Formula; Symmetry; Method; Remark; Result; measured
ordered Si₀.₅Ge₀.₁Sn₀.₄; No. 119; r2SCAN; without LO-TO splitting; top zone-centre optical mode 368 1/cm; -
TiO₂(101) (anatase type) with a Mo(110) overlayer; -; r2SCAN+rVV10 with HSE06 band edges; -; E_c − E_F at the interface 0.105 eV; -
eulytite (Bi₄Si₃O₁₂); -; GW (G0W0 from r2SCAN); -; calculated electronic band gap 6.15 eV; optical gap = 4.35 eV (single crystal, transmission cut-off wavelength)
PdAu₃Bi₄; No. 25; r2SCAN; -; "zz component of the Pd electric-field-gradient tensor in its principal axis system 2.51 ×10²¹ V/m²; electric field gradient asymmetry η at the palladium nucleus 0.49; Pd NQCC (absolute value) 40.1 MHz; highest zero-field quadrupole resonance frequency of the Pd nuclei 11.5 MHz"; -